Calculated properties

rhombohedral TlCs2SbF6 (R3) was studied in r2SCAN shifted to the HSE06 gap + SOC, where its refractive index at 589 nm (E ⊥ c) equals 1.72 and its index of refraction along c at a wavelength of 589 nm equals 1.69.
Cu2AsPO7 (Cm) was studied in r2SCAN shifted to the HSE06 gap, where its refractive index for 589 nm light polarised at an angle of 29° to the a-axis equals 1.71, its n at 589 nm along the indicatrix axis 50° from the crystallographic c axis equals 1.88 and its b-axis refractive index at 589 nm equals 1.91.
Within r2SCAN+rVV10 shifted to the HSE06 gap, hexagonal GaNa3K6P4 (P6_3/mmc) is found to have a refractive index at 589 nm (E ⊥ c) of 3.02 and an index of refraction along c at a wavelength of 589 nm of 2.51.
Within r2SCAN shifted to the HSE06 gap, CsBeCrS3 (Cmcm) is found to have a refractive index at 589 nm for light polarized along a of 2.67, a b-axis refractive index at 589 nm of 2.35 and an index of refraction along c at a wavelength of 589 nm of 2.78.
monoclinic AsPO4 (P2_1/m) was studied in r2SCAN+rVV10 shifted to the HSE06 gap, where its n at 589 nm along the indicatrix axis 33° from the crystallographic c axis equals 1.75, its refractive index for 589 nm light polarised at an angle of 35° to the a-axis equals 1.84 and its b-axis refractive index at 589 nm equals 1.93.
Within r2SCAN shifted to the HSE06 gap, tetragonal BeSrGeO4 (I-4) is found to have a refractive index at 589 nm (E ⊥ c) of 1.70 and an index of refraction along c at a wavelength of 589 nm of 1.69.
Within r2SCAN shifted to the HSE06 gap, monoclinic W3AgO9F (Cc) is found to have a n at 589 nm along the indicatrix axis 42° from the crystallographic c axis of 2.28, a refractive index for 589 nm light polarised at an angle of 17° to the a-axis of 2.48 and a b-axis refractive index at 589 nm of 2.49.
Within r2SCAN shifted to the HSE06 gap, monoclinic Al2O3 (C2/c) is found to have a n at 589 nm along the indicatrix axis 34° from the crystallographic c axis of 1.68, a b-axis refractive index at 589 nm of 1.69 and a refractive index for 589 nm light polarised at an angle of 47° to the a-axis of 1.70. Experiment gives Al2O3 (R-3c) a refractive index of 1.75 (in the basal plane, Mueller matrix ellipsometry).
Within r2SCAN+rVV10 shifted to the HSE06 gap, monoclinic Sb2O3 (C2/m) is found to have a refractive index for 589 nm light polarised at an angle of 27° to the a-axis of 2.10, a b-axis refractive index at 589 nm of 2.36 and a n at 589 nm along the indicatrix axis 62° from the crystallographic c axis of 2.67. Experiment gives Sb2O3 (phase not stated) a refractive index of 2.1 (powder).
Within r2SCAN shifted to the HSE06 gap, trigonal AgAlSe2O8 (P-3) is found to have a refractive index at 589 nm (E ⊥ c) of 1.80 and an index of refraction along c at a wavelength of 589 nm of 1.79.
Within r2SCAN shifted to the HSE06 gap, triclinic K2Np3O14Se2 (P-1) is found to have a n at 589 nm along the indicatrix axis 4° from the crystallographic c axis of 1.81, a principal refractive index at 589 nm (45° from b) of 1.90 and a refractive index for 589 nm light polarised at an angle of 28° to the a-axis of 1.93.
Within r2SCAN+rVV10 shifted to the HSE06 gap, rhombohedral PtAg2Cl6 (R-3) is found to have a refractive index at 589 nm (E ⊥ c) of 2.39 and an index of refraction along c at a wavelength of 589 nm of 2.27.
trigonal Ge3Te2Se (P3m1) was studied in r2SCAN+rVV10 shifted to the HSE06 gap, where its refractive index at 589 nm (E ⊥ c) equals 5.74 and its index of refraction along c at a wavelength of 589 nm equals 6.18.
Within r2SCAN+rVV10 shifted to the HSE06 gap, AlPSe3 (C2/m) is found to have an index of refraction along c at a wavelength of 589 nm of 2.42, a b-axis refractive index at 589 nm of 2.87 and a n(589 nm) for E ⊥ bc of 2.93.
Within r2SCAN+rVV10 shifted to the HSE06 gap, rhombohedral LaRb2CsCl6 (R3) is found to have a refractive index at 589 nm (E ⊥ c) of 1.58 and an index of refraction along c at a wavelength of 589 nm of 1.57.
triclinic C7H6ClNO2 (P-1) was studied in r2SCAN+rVV10 shifted to the HSE06 gap, where its refractive index for 589 nm light polarised at an angle of 30° to the a-axis equals 1.52, its principal refractive index at 589 nm (44° from b) equals 1.85 and its n at 589 nm along the indicatrix axis 35° from the crystallographic c axis equals 2.05.